Calculated properties

Calculations on ZnCS3 (R-3c) with RPBE yield a ΔEf of 0.01 eV atom⁻¹.
With optB86b-vdW, we obtain for Rb2Ba2As (R-3m) a ΔEf of -0.53 eV atom⁻¹.
With r²SCAN+U, we obtain for Fe2OF3 (C2/m) a ΔEf of -2.23 eV atom⁻¹.
Calculations on HfTi2Se6 (R-3) with r²SCAN+D4 yield a ΔEf of -1.38 eV atom⁻¹.
With rev-vdW-DF2, we obtain for Ag2TiBr6 (C2/m) a ΔEf of -0.77 eV atom⁻¹.
Calculations on Sr3BiO3Br3 (Cm) with HSEsol yield a ΔEf of -2.17 eV atom⁻¹.
Calculations on AgC4N3 (R-3c) with r2SCAN yield a ΔEf of 0.53 eV atom⁻¹.
Calculations on cubic double perovskite Rb2NaBiF6 with HSE06 yield a ΔEf of -2.69 eV atom⁻¹.
Calculations on Rb2Au2P2Se6 (C2/m) with optB86b-vdW yield a ΔEf of -0.47 eV atom⁻¹.
With HSE06, we obtain for Cs2TlCuF6 (Fm-3m) a ΔEf of -2.20 eV atom⁻¹.
Calculations on (SBrF2)(BF4) (P21/m) with r²SCAN+D4 yield a ΔEf of -2.08 eV atom⁻¹.
With r2SCAN, we obtain for ScIn7 (Fm-3m) a ΔEf of -0.15 eV atom⁻¹.
With r²SCAN+rVV10, we obtain for CsKI2 (Fm-3m) a ΔEf of -1.71 eV atom⁻¹.
With r²SCAN+rVV10, we obtain for YAuTe2 (Pmn21) a ΔEf of -1.05 eV atom⁻¹.
With TPSS, we obtain for anatase TiO2 (I41/amd) (remark: doubtful: it includes the strain energy of another functional's geometry) a ΔEf of -3.09 eV atom⁻¹. When it is measured, the formation enthalpy is -3.246 eV/atom (anatase, 298 K).
Calculations on U(BO3)2 (C2/m) with r²SCAN+rVV10 yield a ΔEf of -2.73 eV atom⁻¹. When U(BO3)2 (C2/c) is measured, the formation enthalpy is -2543 kJ/mol (298.15 K, reaction calorimetry).
Calculations on MgCuSn (F-43m) with PET-OMAD-S (machine-learned potential) yield a ΔEf of -0.20 eV atom⁻¹.
With r²SCAN+rVV10, we obtain for AgBi6S9 (C2/m) a ΔEf of -0.38 eV atom⁻¹.
With HSE06, we obtain for Na2CdZnP2 (Pmmn) a ΔEf of -0.41 eV atom⁻¹.
With r²SCANh, we obtain for NaGaO2 (Pna21) a ΔEf of -2.08 eV atom⁻¹.
Calculations on NaAu3S2 (C2/m) with PBE yield a ΔEf of -0.24 eV atom⁻¹.
With r2SCAN, we obtain for Al3P2N (Cmc21) (remark: doubtful: it includes the strain energy of another functional's geometry) a ΔEf of -0.94 eV atom⁻¹.
Calculations on HfZrCSi (P4/mmm) with PBE yield a ΔEf of -0.41 eV atom⁻¹.
With PBEsol, we obtain for Mn3Ni4Al (I4/mmm) a ΔEf of -0.18 eV atom⁻¹.